Computed values

GGA-PBEsol predicts that antifluorite sodium oxide has a volume of 14.2 Å³ per atom. In the lab, it shows a volume of 14.25 Å³/atom (diffraction).
r2SCAN+rVV10 predicts that NaTl3(SeO3)2 [P-3m1, No. 164] has a shear modulus of 9 GPa and a Young's modulus of 25 GPa.
GGA-PBEsol predicts that α-magnesium hydride [P4_2/mnm, No. 136] has a density of 1.456 g/cm³, a mean distance to the nearest neighbour of 1.924 Å, a lattice constant a of 4.469 Å, a lattice constant c of 3.005 Å and a mean distance from the H site to its 3 nearest neighbours of 1.938 Å. Experimentally, MgH2 (P42/mnm) has a density of 1.45 g/cm³ and a = 4.517, c = 3.021 Å (diffraction).
PBE+D3 gives antifluorite potassium telluride ((001) in-plane biaxial strain of -2%) a calculated smallest direct gap of 2.317 eV.
PBEsol with the coupling to phonons gives ZrRuSb [F-43m, No. 216] a Sommerfeld coefficient γ of 17.34 mJ/(mol K²).
SevenNet-0 (machine-learned potential) gives ZrMoCN [R3m] a lowest optical phonon at the zone centre (negative if imaginary) of 101.4 cm⁻¹.
LDA predicts that delafossite copper scandium oxide [R-3m, No. 166] (remark: doubtful: it includes the strain energy of another functional's geometry) has a formation energy of -2.62 eV per atom.
r2SCAN+rVV10 predicts that cesium tetrathiomolybdate [Pnma, No. 62] has a volume of 32.7 Å³ per atom. Experiment gives Cs2MoS4 (Pnma) a volume of 33.24 Å³/atom (diffraction).
r2SCANh gives defect chalcopyrite zinc aluminum selenide a formation energy of -1.04 eV per atom.
GGA-PBEsol gives zinc-blende InP [F-43m] a lattice constant a of 5.874 Å, a density of 4.779 g/cm³, a mean distance to the nearest neighbour of 2.543 Å, a shortest distance from In to its first shell of neighbours of 2.543 Å and a longest distance from In to its first shell of neighbours of 2.543 Å. In experiments on it, a = 5.868 Å (300 K) and the density is 4.81 g/cm³.
a calculation of effective masses (r2SCAN on HSE06's structure, without spin-orbit coupling) gives thallium antimony sulfide [P4_122, No. 91] a mean hole mass of 0.80 mₑ, a density-of-states mass of the electrons of 0.38 mₑ, an electron mass in the lightest direction of 0.15 mₑ, an electron mass in the heaviest direction of 0.63 mₑ, an electrons' distance to the next band at their edge of 0.68 eV and a density-of-states mass of the holes of 0.83 mₑ.
PBE0@PBE predicts that α-CsCl [Pm-3m] has a calculated band gap of 7.43 eV. Experimentally, it has a band gap of 8.3 eV (CsCl type, mostly low-temperature values).
r²SCAN gives sodium aluminum sulfate [P1, No. 1] (non-spin-polarized) a volume of 11.8 Å³ per atom.
GGA-PBEsol predicts that TiMoC [P3m1, No. 156] has a resistivity times mean free path, ρλ (in the basal plane) of 19.19 10⁻¹⁶ Ω m² and a resistivity times mean free path, ρλ (along c) of 17.64 10⁻¹⁶ Ω m².
HSE gives CaBe3F8 [C2] a magnetic moment of 0.00 μB per atom.
r²SCAN predicts that LiBe2BS4 [I-4, No. 82] has a calculated band gap of 3.04 eV.